First-principles data

Li<sub>2</sub>CdGeBr<sub>6</sub> in R3 / optB88-vdW / volume: 26.6 Å³ per atom
Ta<sub>2</sub>RuAl<sub>3</sub> in R-3m / N12 / formation energy: -0.44 eV per atom
orthorhombic ZnSb in Pbca / r2SCAN+rVV10 / mean Bader charge (Zn): 0.30 e / mean Bader charge (Sb): -0.30 e
Na<sub>2</sub>ZnSiS<sub>4</sub> in I-4 / r²SCAN / hole mass (in the ab plane): 2.4 m_e / hole mass (along c): 3.6 m_e
Rb<sub>4</sub>CoO<sub>4</sub> in P-1 / HSE06 / computed band gap: 3.29 eV
spinel Fe<sub>2</sub>GeO<sub>4</sub> / r²SCAN / largest atomic moment: 3.48 μB / magnetisation: 1.27 T / lead of parallel spins over the best other order: 5 meV per magnetic atom [observed: ordered moment 4.05 μB (for Fe, the largest amplitude of a modulated moment, at 1.8 K, by neutron diffraction, on a powder)]
LaRu<sub>2</sub>RhB<sub>2</sub> in Cmmm / r²SCAN / interband ε2 (0.5 eV): 24 / interband ε2 (0.75 eV): 29 / interband ε2 (1 eV): 34 / interband ε2 (1.25 eV): 31 / interband ε2 (1.5 eV): 22 / interband ε2 (2 eV): 16
NaCaLuH<sub>6</sub> in P-6 / r²SCAN / bulk over shear modulus: 1.29 / longitudinal sound speed: 5.04 km/s / transverse sound speed: 3.12 km/s / mean sound speed: 3.44 km/s / Debye temperature: 464 K / minimum lattice thermal conductivity: 1.3 W/(m K)
Lu<sub>2</sub>InSn<sub>3</sub>O<sub>6</sub> in C2/m, ε<sub>biax</sub> = -2% in the (010) plane / HSEsol+SOC (remark: doubtful) / energy relative to the unstrained cell: 9.801 meV/atom
Cu3Ni(OH)6Br2 in R-3m / r2SCAN+U / quadrupole coupling size (Br): 33.3 MHz / highest NQR line (Br): 16.7 MHz
skutterudite Rh<sub>2</sub>Ge<sub>3</sub>Se<sub>3</sub>, Sb atom occupying a Se lattice site, 18f site at (0.02, 0.19, 0.33) / HSE06 / transition level above valence band (0/-1): 0.00 eV / transition level below conduction band (0/-1): 0.97 eV
AgSbTeO6 in P-31c / r²SCAN / field gradient Vzz (Te): 4.82 ×10²¹ V/m² / field gradient's asymmetry (Te): 0.00 / field gradient Vzz (O): -11.1 ×10²¹ V/m² / field gradient's asymmetry (O): 0.92 / quadrupole coupling size (O): 6.85 MHz / highest NQR line (O): 1.84 MHz
RuAsSe in P2<sub>1</sub>, Se monovacancy, lattice site 2a (0.35 0.88 0.88), growth environment most favourable for its incorporation / r2SCAN with HSE06 band edges (remark: further charges may be stable) / formation energy with Fermi level at valence band top (charge +2): 2.47 eV / formation energy with Fermi level at valence band top (charge 0): 2.43 eV / formation energy with Fermi level at valence band top (charge -1): 3.68 eV / formation energy with Fermi level at valence band top (charge -2): 4.97 eV
Hf(S<sub>1−x</sub>Se<sub>x</sub>)<sub>2</sub> (x = 0.2595) in P-3m1, random solid solution / r2SCAN+rVV10 / mixing energy: 2.2 meV/atom / interaction parameter: 0.017 eV per shared site / density: 6.37 g/cm³ / volume above Vegard's law: 0.5 %
Sr<sub>3</sub>IO<sub>7</sub> in Cm / r²SCAN / net magnetic moment: 0.00 μB per atom
P6<sub>3</sub>/mmc Pm(0001)/I-42m Cu<sub>2</sub>ZnGeSe<sub>4</sub>(101) interface / r2SCAN+rVV10 / shortest distance across: 2.80 Å / interface dipole: -1.53 eV
Zn4SeTe3 in R3m / PBEsol (remark: doubtful) / static dielectric constant: 11.6
cubic Laves phase ZrNi<sub>2</sub> / r²SCAN (remark: has imaginary modes) / most imaginary phonon frequency: -46 cm-1 / highest phonon frequency: 333 cm-1
Li<sub>3</sub>Ag<sub>2</sub>Ge<sub>3</sub> in Pn-3m, conduction-band electrons / r2SCAN with spin–orbit coupling (remark: The undoped crystal's own electrons and holes change the coefficient by 10 μV/K or more up to 10²¹ per cm³ at 300 K, up to 10²¹ at 600 K and up to 10²¹ at 900 K, and the second set's often at heavier doping and lower temperature too. Those values hang on the overlap, and on giving electrons and holes the same relaxation time. r2SCAN can close a real gap. HSE06 gives these bands no gap) / highest power factor over relaxation time (300 K): 19 ×10¹⁰ W/(m K² s) / highest power factor over relaxation time (600 K): 38 ×10¹⁰ W/(m K² s) / highest power factor over relaxation time (900 K): 45 ×10¹⁰ W/(m K² s)
YbBr<sub>3</sub> in R-3 / r2SCAN+rVV10 / formation energy: -1.87 eV per atom [observed: formation enthalpy -775 kJ/mol (298 K)]
C<sub>12</sub>H<sub>26</sub>N<sub>2</sub>O<sub>10</sub> in P-1 / r2SCAN+rVV10 / elastic constant (C44): 9.0 GPa / elastic constant (C55): 14.8 GPa / elastic constant (C66): 9.6 GPa / elastic constant (C14): 4.0 GPa / elastic constant (C15): -4.2 GPa / elastic constant (C16): -10.9 GPa
TiMn2 in P63/mmc / r²SCAN / largest atomic moment: 2.85 μB / magnetisation: 0.00 T / size of the spin polarisation at Fermi level: 0.00 %
CeTaO<sub>4</sub> in I4<sub>1</sub>/a / r2SCAN+U / electron mass (in the ab plane): 18 m_e
Ta<sub>2</sub>B/diamond(100) Schottky junction / r²SCAN / interface energy: 3.80 J/m²